orthorhombic Cl2Cu3O8PbV2 [Ibam, No. 72]; r²SCAN (remark: without LO-TO splitting); highest zone-center phonon 889 cm⁻¹
SrCl2(111) (Fm-3m)/Mg2Si(110) (Fm-3m) heterojunction, coincidence cell 2; r2SCAN+rVV10 with HSE06 band edges; valence offset (film less substrate) -4.27 eV; conduction offset (film less substrate) 1.84 eV
non-crystalline 80.4HfO2–13.8TiO2–5.8Al2O3 (mol%); r²SCAN (remark: a learned potential made the glass); static dielectric constant 19.200
TiO(SO4) [Pnma]; r²SCAN; volume 13.7 Å³ per atom; vs experiment: volume 12.95 Å³/atom (298 K, diffraction)
orthorhombic calcium lanthanum selenide CaLa2Se4 [Cmcm, No. 63]; r2SCAN + spin-orbit coupling; valence spin splitting 0.00 meV; valence spin splitting coefficient α 0.00 eV Å; conduction spin splitting 0.00 meV; conduction spin splitting coefficient α 0.00 eV Å
tetragonal tin telluride Sn3Te [P4/mmm, No. 123], Pb replacing Sn (Pb_{Sn}) (next to 4 Sn and 2 Te), on 1 of 24 sublattice sites; r²SCAN; substitution energy -0.12 eV
orthorhombic potassium lead fluoride KPb2F5 [Cmcm, No. 63]; r²SCAN; energy above hull 72 meV/atom; cohesive energy 3.94 eV/atom; density 4.89 g/cm³; formation energy with spin-orbit coupling -2.491 eV/atom
rhombohedral yttrium iridium telluride Y2IrTe [R-3m, No. 166]; r2SCAN+rVV10; shear modulus 36.7 GPa; Young's modulus 95.2 GPa; Poisson ratio 0.30; density 7.89 g/cm³; hydrostatic bulk modulus 78.0 GPa; universal anisotropy index 1.1